Computed values

1. V3NbRu2 intermetallic (P4/mmm, No. 123): PBEsol volume 13.8 Å³/atom
2. C14H18Cl2N2Pd (P-1): r²SCAN+rVV10 volume 9.7 Å³/atom [experiment: volume 10.57 Å³/atom (296 K, diffraction)]
3. ordered Zr0.5Ti0.5Sb0.5As0.5 (P-3m1, No. 164): r2SCAN volume 20.8 Å³/atom
4. indium gallium nitride (In2Ga5N7) (I-4m2, No. 119): r2SCAN volume 12.5 Å³/atom
5. Mo4Co3 intermetallic (P6/mmm, No. 191): PET-OMat-S (machine-learned potential) volume 13.3 Å³/atom
6. rubidium tin chloride (Rb2SnCl6) (P-3m1, No. 164): r2SCAN volume 29.3 Å³/atom [experiment: Rb2SnCl6 (Fm-3m): volume 28.94 Å³/atom (diffraction)]
7. CoPS (Pmn2_1, No. 31), -2% strain applied along the [100] axis: r2SCAN volume 13.3 Å³/atom
8. nickel palladium telluride (NiPd2Te2) (P321, No. 150): r2SCAN volume 20.3 Å³/atom
9. calcium nickel bromide (CaNiBr6) (R-3, No. 148): r2SCAN volume 27.7 Å³/atom
10. CuO (Fm-3m): vdW-DF3-opt2 volume 9.3 Å³/atom [experiment: CuO (C2/c): volume 10.13 Å³/atom (diffraction)]
11. rutile SnO2 (P4_2/mnm, No. 136): r2SCAN volume 12.1 Å³/atom [experiment: volume 11.92 Å³/atom (diffraction)]
12. ZnWN2 (P63mc): HSE06 volume 10.4 Å³/atom